First-principles data

crystal  space group  case  measured  theory  remark  result
TiTaNiGe5  P4/mmm  -  -  PBEsol+DMFT  -  coefficient of the T-linear term in the electronic heat capacity 13.432 mJ/(mol K²)
amorphous B49H30N21 at 2.272 g/cm³  -  -  -  r²SCAN+rVV10  a learned potential made the glass  lattice vibrational entropy at 300 K 0.635 k_B per atom; E_ZPE 187 meV per atom
Ga₄Au₃Sr  P4/mmm, No. 123  -  -  DFT-r2SCAN  -  energy above the hull (EAH) 2 meV per atom; cohesive energy per atom 3.41 eV/atom; N(E_F) 0.34 per eV per atom; unenhanced Sommerfeld coefficient γ 6.40 mJ/(mol K²); theoretical density 9.62 g/cm³; formation energy per atom including spin-orbit coupling -0.504 eV/atom
dichromium boride (Cr2B)  Fddd, No. 70  -  Sommerfeld coefficient = 11.1 mJ/(mol K²) (from 2 to 10 K, from the heat capacity, on a polycrystal)  PBEsol+DMFT  -  coefficient of the T-linear term in the electronic heat capacity 8.427 mJ/(mol K²)
Ca2PBr  R-3m  -  -  DFT-PBEsol  -  constant-pressure heat capacity at 300 K 96.48 J/(mol K); entropy at 298.15 K 138.76 J/(mol K); orientationally averaged refractive index in the long-wavelength limit 2.430
Pt₂IrCr  P4/mmm, No. 123  -  -  DFT-r2SCAN  -  energy above the hull (EAH) 67 meV per atom; cohesive energy per atom 5.74 eV/atom; N(E_F) 1.06 per eV per atom; unenhanced Sommerfeld coefficient γ 9.96 mJ/(mol K²); theoretical density 18.27 g/cm³; formation energy per atom including spin-orbit coupling -0.241 eV/atom
RhZn2In  I-4m2  -  -  DFT-r2SCAN  -  energy above the hull (EAH) 94 meV per atom; cohesive energy per atom 2.99 eV/atom; N(E_F) 0.28 per eV per atom; unenhanced Sommerfeld coefficient γ 2.68 mJ/(mol K²); theoretical density 9.45 g/cm³
BaSrCo4P8  P4/mmm  +2% biaxial strain in the (001) plane  -  PBEsol+DMFT  -  coefficient of the T-linear term in the electronic heat capacity 27.90 mJ/(mol K²)
SiN₁.₀₈₃ glass (ρ = 2.539 g/cm³)  -  -  -  r²SCAN+rVV10  a learned potential made the glass  lattice vibrational entropy at 300 K 1.37 k_B per atom; E_ZPE 102 meV per atom
Pd2CuAg  R3m  -  -  DFT-r2SCAN  -  energy above the hull (EAH) 33 meV per atom; cohesive energy per atom 3.81 eV/atom; N(E_F) 0.48 per eV per atom; unenhanced Sommerfeld coefficient γ 4.48 mJ/(mol K²); theoretical density 10.85 g/cm³
La₄SbAsTe₂  P2/m, No. 10  -  -  r²SCAN+rVV10  -  energy above the hull (EAH) 11 meV per atom; cohesive energy per atom 5.28 eV/atom; N(E_F) 0.44 per eV per atom; unenhanced Sommerfeld coefficient γ 8.40 mJ/(mol K²); theoretical density 6.34 g/cm³; formation energy per atom including spin-orbit coupling -1.802 eV/atom
AuCa₂As  Fm-3m, No. 225  -  -  PET-OMAD-S (machine-learned potential)  -  lowest ω_opt(Γ) (< 0 if imaginary) 69.08 cm^-1; coefficient of linear expansion at 300 K averaged over the three principal axes 19.80 ×10⁻⁶ K⁻¹; macroscopic Grüneisen parameter at 300 K 1.805; constant-pressure heat capacity at 300 K 99.60 J/(mol K); entropy at 298.15 K 170.84 J/(mol K)